{"formula": "SrGe2O5", "sg": "P-1", "case": "at 600 K", "xc": "DFT (r2SCAN)", "lattice thermal conductivity κ_L in the a direction [W/m-K]": 2.5, "b-axis lattice thermal conductivity [W/m-K]": 2.7, "c-axis phonon thermal conductivity k_ph [W/m-K]": 3.0}
{"formula": "Ir7Pt", "sg": "Fmm2", "xc": "GFN1-xTB (tight binding)", "mean atomic volume [Å3/atom]": 15.8}
{"formula": "CaAu2F8", "sg": "I422", "case": "at a temperature of 300 K", "xc": "DFT (r2SCAN)", "size of cubic forces relative to harmonic forces in per cent for classical thermal motion": 17, "percentage share of four-phonon interactions in the scattering of heat-conducting phonons": 12, "100 × κ_C/(κ_P + κ_C)": 9}
{"formula": "CdZn2S3", "sg": "Cc", "xc": "DD-r2SCANH", "computed minimum direct band gap [eV]": 3.358}
{"formula": "ordered TiSe0.5S1.5", "sg": "Pm", "xc": "r2SCAN+rVV10", "nearest-neighbour Ti–S distance [Å]": 2.41, "nearest-neighbour Ti–Se distance [Å]": 2.55}
{"formula": "TlHgV2Br8", "sg": "P1", "xc": "r2SCAN+U+rVV10", "m_h* at 16° from [01−1] [m_0]": 0.90, "m_h* at 6° from [011] [m_0]": 2.5, "hole effective mass at 4 degrees from the direction perpendicular to the bc plane [m_0]": 19}
{"formula": "Co2AuSn4", "sg": "R-3m", "case": "under an applied pressure of 10 GPa", "xc": "PBEsol+DMFT", "max. long-lived d moment (PM state) [Bohr magnetons]": 0.102, "largest instantaneous d-shell moment m_inst [Bohr magnetons]": 1.310, "m*/m_band": 1.226}
{"formula": "NH4CsF2", "sg": "Pnma", "case": "conduction-band electrons", "xc": "HSE06+SOC", "thermopower at room temperature for a doping level of 1e+18 cm⁻³ [μV K⁻¹]": -407, "thermopower at room temperature for a doping level of 1e+19 cm⁻³ [μV K⁻¹]": -216, "thermopower at room temperature for a doping level of 1e+20 cm⁻³ [μV K⁻¹]": -71}
{"formula": "4H-SiC", "sg": "P63mc", "case": "Be on Si's site next to P on Si's site", "xc": "DFT (r2SCAN)", "association energy (positive means attraction) for Be(Si)^- + P(Si)^+ ⇌ (Be(Si)-P(Si))^0 [eV]": 0.58, "association energy (positive means attraction) for Be(Si)^2- + P(Si)^+ ⇌ (Be(Si)-P(Si))^- [eV]": 0.99}
{"formula": "RbPtGe2", "sg": "Cmcm", "xc": "DFT (r2SCAN)", "absorption cross section per unit volume of a small sphere in water from 400 to 700 nm [μm²/μm³]": 22, "absorption cross section per unit volume of a small sphere in water from 700 to 1350 nm [μm²/μm³]": 6.2}
{"formula": "Hf3Rh2CuGaAl2", "sg": "Amm2", "xc": "DFT (r2SCAN)", "average Bader volume of Hf [Å^3]": 13.8, "average Bader volume of Rh [Å^3]": 24.1, "average Bader volume of Cu [Å^3]": 20.7, "average Bader volume of Ga [Å^3]": 16.7, "average Bader volume of Al [Å^3]": 10.6}
{"formula": "Ce2NpO6", "sg": "P-3m1", "xc": "DFT (r2SCAN)", "site-projected magnetic moment of Ce [Bohr magnetons]": 0.07, "site-projected magnetic moment of Np [Bohr magnetons]": 2.60}
{"formula": "Mg2HfZrN4", "sg": "P2/m", "xc": "DFT (r2SCAN)", "bulk-to-shear modulus ratio": 1.40, "v_l [km s⁻¹]": 7.43, "shear sound velocity [km s⁻¹]": 4.50, "v_m [km s⁻¹]": 4.97, "θ_Debye [K]": 658, "minimum phonon thermal conductivity [W/m-K]": 1.8}
{"formula": "wurtzite CdTe", "sg": "P63mc", "xc": "DFT-PBEsol", "mean atomic volume [Å3/atom]": 34.2, "expt.": "CdTe (F-43m): volume = 34.01 Å³/atom (diffraction)"}
{"formula": "Sc5PdCu4", "sg": "P4/mmm", "xc": "DFT (r2SCAN)", "mean atomic volume [Å3/atom]": 17.1}
{"formula": "LaAgGa6", "sg": "P4/mmm", "xc": "DFT (r2SCAN)", "stiffness coefficient c11 [GPa]": 108, "stiffness coefficient c12 [GPa]": 62.0, "stiffness coefficient c13 [GPa]": 52.8, "stiffness coefficient c33 [GPa]": 145, "stiffness coefficient c44 [GPa]": 47.2, "stiffness coefficient c66 [GPa]": 31.0}
{"formula": "CeZnIn", "sg": "P63/mmc", "case": "(11-20) in-plane biaxial strain of +1.5%", "xc": "SevenNet-0 (machine-learned potential)", "elastic strain energy [meV atom⁻¹]": 1.486, "mean in-plane stress σ_∥ (positive = tensile) [GPa]": 0.658}
{"formula": "indium(II) oxide", "sg": "I4/mmm", "case": "at a temperature of 600 K", "xc": "DFT (r2SCAN)", "size of cubic forces relative to harmonic forces in per cent for classical thermal motion": 25, "percentage share of four-phonon interactions in the scattering of heat-conducting phonons": 12, "100 × κ_C/(κ_P + κ_C)": 3}
{"formula": "Ba3MgIrO6", "sg": "R-3c", "xc": "DFT (r2SCAN)", "Mg NQCC (absolute value) [MHz]": 8.29, "position of the highest-frequency peak in the magnesium NQR spectrum [MHz]": 2.48, "EFG V_zz (O) [×10²¹ V/m²]": 8.73, "η of the EFG at O": 0.16, "O NQCC (absolute value) [MHz]": 5.40, "position of the highest-frequency peak in the oxygen NQR spectrum [MHz]": 1.61}
{"formula": "Ima2 Sr2In2O5(100) on F-43m GaAs(110)", "xc": "r2SCAN+rVV10", "minimum atom–atom distance between film and substrate [Å]": 1.80}
{"formula": "Ag5Cr2Cl12", "sg": "C2/m", "xc": "r2SCAN+U", "DOS at E_F [per eV per atom]": 0.083}
{"formula": "Fm-3m Co2MnGa (100)/P4/mmm FePt (001)", "xc": "r2SCAN+rVV10", "ideal work of separation (W_sep) [J/m^2]": 6.45, "minimum atom–atom distance between film and substrate [Å]": 2.38, "work function of Co2MnGa minus that of FePt [eV]": -0.16}
{"formula": "Mg4IrAg", "sg": "C2/m", "xc": "DFT (r2SCAN)", "stiffness coefficient c46 [GPa]": -1.9}
{"formula": "(101)-oriented ZrTa2Si2 surface", "sg": "P4/mbm", "case": "9.3 Å slab", "xc": "DFT (r2SCAN)", "work function φ [eV]": 3.79}